We ran LDA on IrBO3 (space group R-3c) and found that its average volume per atom is 8.8 Å³/atom.

We ran r2SCAN+rVV10 on a-GeSbTe (atomic ratio Ge:Sb:Te = 35:32:33) (remark: a learned potential made the glass) and found that its specific heat capacity in the harmonic approximation at 500 K is 0.231 J/(g K) and its specific heat capacity in the harmonic approximation at 600 K is 0.232 J/(g K).

When 4H-SiC with a B$_{0.6}$Al$_{0.4}$O$_{0.91}$N$_{0.39}$ overlayer is calculated with r2SCAN (remark: a learned potential made the glass), the ρ (insulator) is 2.281 g/cc and the optical dielectric constant of the insulator is 2.701.

When Sr2CaF6 (space group I4/mmm) is calculated with a hybrid's calculation of manganese's light (HSE06 ΔSCF on r2SCAN+U's structure, scaled to measurement), the photon energy of Mn(II) emission is 2.4 eV.

We ran HSE06 on SnScTlCl$_6$ (space group P312, trigonal) and found that its calculated E$_g$ (direct) is 4.15 eV, its calculated band-gap energy (incl. SOC) is 3.91 eV and its calculated minimum direct band gap with spin-orbit coupling is 4.05 eV.

We ran r2SCAN+rVV10 on tetragonal SnO$_2$(110) on cubic CdSe(110) and found that its separation work is 0.492 J/m², its shortest interatomic distance across the interface is 2.23 angstrom and its interfacial dipole is 0.773 eV.

When Rh$_2$SrSi (space group Pmmn, orthorhombic) is calculated with r2SCAN, the imaginary part of the dielectric constant due to interband transitions at 0.5 eV is 35, the imaginary part of the dielectric constant due to interband transitions at 0.75 eV is 35, the imaginary part of the dielectric constant due to interband transitions at 1 eV is 26, the imaginary part of the dielectric constant due to interband transitions at 1.25 eV is 23, the imaginary part of the dielectric constant due to interband transitions at 1.5 eV is 20 and the imaginary part of the dielectric constant due to interband transitions at 2 eV is 16.

We ran r2SCAN with HSE06 band edges on a P$_{\mathrm{Si}}$ center in NaCaSiO$_4$H (space group P2$_1$, monoclinic) (at the chemical potential limit most favorable to the defect) and found that its E$_{form}$ (E$_F$ at midgap) is 0.70 eV.

When YRuF6 (space group R-3) is calculated with r2SCAN, the energy above the ground-state hull is 81 meV/atom, the cohesive energy of the solid is 5.05 eV atom⁻¹ and the density ρ is 4.12 g/cc.

When Ga as a dilute alloying solute in FeMnGe (space group P$\bar{3}$m1, trigonal) is calculated with r2SCAN (remark: it replaces Ge), the enthalpy of solution at saturation is 0.07 eV and the volume change ΔV is -0.9 Å³ per solute atom.

When V as a dilute alloying solute in L12 AlCu$_3$ is calculated with r2SCAN (remark: it replaces Cu), the enthalpy of solution at saturation is 0.83 eV, the volume change ΔV is 3.5 Å³ per solute atom and the solute magnetic moment is 1.4 Bohr magnetons.

We ran r2SCAN with HSE06 band edges on a Si$_{\mathrm{i}}$ center in reidite (ZrSiO$_4$) (space group I4$_1$/a, tetragonal) (remark: further charges may be stable) and found that its E(+4/+2) - E$_{VBM}$ is 4.17 eV, its E$_{CBM}$ - E(+4/+2) is 1.81 eV, its E(+2/0) - E$_{VBM}$ is 4.74 eV and its E$_{CBM}$ - E(+2/0) is 1.24 eV.

When C$_{12}$H$_7$LaN$_2$O$_7$ (space group Cc, monoclinic) is calculated with r2SCAN+rVV10, the elastic modulus c$_{44}$ is 11.2 GPa, the elastic modulus c$_{55}$ is 16.2 GPa, the elastic modulus c$_{66}$ is 14.0 GPa, the elastic modulus c$_{15}$ is 18.1 GPa, the elastic modulus c$_{25}$ is -0.1 GPa and the elastic modulus c$_{35}$ is 1.4 GPa.

We ran PBEsol on a (100)-oriented surface of ordered AlP$_{0.4}$As$_{0.6}$ (space group C2, monoclinic) (4.4 Å thick film) and found that its E$_{vac}$ − E$_{CBM}$ is 4.74 eV.

When SnS$_2$ (space group Fd$\bar{3}$m, cubic) is calculated with rVV10, the wavenumber of the lowest-lying optical phonon at the Brillouin zone centre (negative if imaginary) is 55.54 cm^-1.

We ran r2SCAN on InPtMg (space group P$\bar{6}$2m, hexagonal) and found that its enthalpy of formation is -0.65 eV atom⁻¹.

When Ir$_2$ZrMg$_2$ (space group Cmmm, orthorhombic) is calculated with r2SCAN, the plasma frequency is 4.43 eV, the root-mean-square Fermi velocity is 6.85 ×10⁵ m/s, the ρ$_0$ × λ is 18.2 ×10⁻¹⁶ Ω m², the minimum unscreened plasma frequency is 2.96 eV, the max. plasma freq. is 6.23 eV and the resistivity × MFP along the best axis is 10.2 ×10⁻¹⁶ Ω m².

We ran r2SCAN on BiGdO$_3$ (space group R$\bar{3}$, rhombohedral) and found that its E(lowest collinear) − E(spin spiral) is 0.0 meV per magnetic atom, its deviation from collinearity of the nearest mutually rotated spins in the spin spiral is 0.00 degrees and its turn angle per unit length of the magnetic spiral is 0 ° per nm.

When NbNa$_4$O$_4$ (space group I4/mmm, tetragonal) is calculated with r2SCAN, the shear modulus G is 64 GPa and the tensile modulus is 163 GPa.

When a-Si$_{29.3}$La$_{6.9}$O$_{53.6}$N$_{10.2}$ is calculated with HSE06 (remark: a learned potential made the glass), the calculated bandgap energy with band tails included is 4.694 eV.

We ran r2SCAN+U, scaled to measurement on ZrCa$_2$O$_4$ (space group Pbam, orthorhombic) and found that its E$_{em}$(Mn²⁺) from r²SCAN+U is 1.63 eV.

When CoBiBa$_2$O$_5$ (space group Cmc2$_1$, orthorhombic) is calculated with r2SCAN+U shifted to the HSE06 gap, the RI at 589 nm (along a) is 2.30, the refractive index for 589 nm light polarised parallel to the b-axis is 2.23 and the index of refraction along c at a wavelength of 589 nm is 2.28.

We ran r2SCAN on MoCaSr$_2$N$_4$ (space group Pmn2$_1$, orthorhombic) and found that its electron Fröhlich coupling constant is 2.52, its conduction-band polaron binding energy is 147 meV, its polaron effective mass m*$_p$ (electron) is 3.1 m0, its hole–LO-phonon Fröhlich coupling α$_h$ is 2.50, its binding energy E$_{pol}$ of a hole polaron is 147 meV and its m* (hole polaron) is 3.0 m0.

When Pt$_3$Na$_2$Sb (space group R$\bar{3}$m, rhombohedral) is calculated with r2SCAN, the enthalpy of formation is -0.51 eV atom⁻¹.